We ran HSE06 on Ag3Cd5Ga9Te20 in R3 and found that its calculated E_gap is 1.4 eV.

When the cesium potassium cobalt chloride CsKCo2Cl8 in P-1 is calculated with r2SCAN+U+rVV10, the calculated E_gap is 1.5 eV.

We ran HSE06 on Na1 O6 Sb1 Te1 in Pnn2 and found that its calculated E_gap is 3.5 eV.

We ran DD-r2SCANH on the cadmium lead selenide Cd3PbSe4 in R3m and found that its calculated E_gap is 2.0 eV.

We ran HSE06 on hafnium(IV) oxide in Pbcn and found that its calculated E_gap is 6.4 eV. When HfO2 (phase not stated) is measured, the band gap is 5.8 eV.

We ran HSE06 on palladium(II) disulfate in P2_1/c and found that its calculated E_gap is 3.0 eV.

When Mg2B in R-3m is calculated with r2SCAN, the calculated E_gap is 0.0 eV.

We ran r2SCAN on SrNiZn2Ga intermetallic in Imm2 and found that its calculated E_gap is 0.0 eV.

We ran r2SCAN+D3(BJ) on C8H8O2Te2 in P-1 (-0.5% biaxial strain in the (001) plane) and found that its calculated E_gap is 0.3 eV.

When Cs4 Ge1 Sn1 Te8 Zn2 in P-1 is calculated with HSE06, the calculated E_gap is 1.2 eV.

When the strontium vanadium oxide Sr2VO3 in P-3m1 is calculated with HSE06 (remark: not the ground state), the calculated E_gap is 2.1 eV.

We ran DD-RSH-CAM on the magnesium lead sulfide MgPbS2 in Pmc2_1 (using the MgHgS2 cell parameters) and found that its calculated E_gap is 1.4 eV.

When the lithium cadmium uranium sulfide Li2CdUS4 in P2/m is calculated with r2SCAN, the calculated E_gap is 0.5 eV.

We ran r2SCAN+rVV10 on BiSc3Te2 in I4/mmm and found that its calculated E_gap is 0.0 eV.

We ran r2SCAN on the magnesium nickel niobium oxide Mg2NiNb2O8 in C2/c and found that its calculated E_gap is 2.6 eV.

When the iron nickel silicide FeNi3Si2 in P-6m2 is calculated with PBEsol+DMFT, the calculated E_gap is 0.0 eV.

When the cesium rubidium lithium oxide CsRb2LiO2 in Pnnm is calculated with r2SCAN+rVV10, the calculated E_gap is 2.2 eV.

When C18H20Cl6N2Si2 in P-1 is calculated with HSE06, the calculated E_gap is 4.1 eV.

When CaPd2Sn in P4/mmm is calculated with HSE06, the calculated E_gap is 0.0 eV.

We ran an optimally tuned hybrid with spin-orbit coupling on S1 Se4 Zn5 in I-4 and found that its calculated E_gap is 3.1 eV. As measured, ZnS0.2Se0.8 (P63mc) has a band gap of 2.84 eV (nanostructure, UV-vis absorption edge).

We ran HSE06 on the barium mercury fluoride BaHg2F8 in I422 and found that its calculated E_gap is 2.4 eV.

We ran HSE06 on the magnesium palladium oxide Mg2PdO4 in Cmmm and found that its calculated E_gap is 3.4 eV.

When Cs3Fe2Cl9 in P63/mmc is calculated with HSE06, the calculated E_gap is 3.1 eV.

We ran HSE06 on half-Heusler YPdSb in F-43m and found that its calculated E_gap is 0.4 eV.

When B1 N4 P1 Si1 in R3 is calculated with DD-RSH-CAM, the calculated E_gap is 7.0 eV.

We ran HSE06+D3 on Br1 Cl1 O2 Tl2 in Pmm2 and found that its calculated E_gap is 1.8 eV.

When Mg2WN3 in C2/c is calculated with r2SCAN, the calculated E_gap is 0.0 eV.

When C4H3CuI2N2 in P2_12_12_1 is calculated with HSE06, the calculated E_gap is 2.0 eV.

When Sr2CaAl3 intermetallic in P4/mmm is calculated with HSE12, the calculated E_gap is 0.0 eV.

When As1 Br3 Cl3 Mg1 Rb1 in P1 is calculated with HSE06, the calculated E_gap is 4.1 eV.

We ran WC on the cesium rubidium iridium oxide Cs2RbIrO6 in Fm-3m and found that its calculated E_gap is 0.6 eV.

When the barium lutetium bismuth oxide Ba2LuBiO6 in Fm-3m is calculated with sX-LDA, the calculated E_gap is 3.4 eV.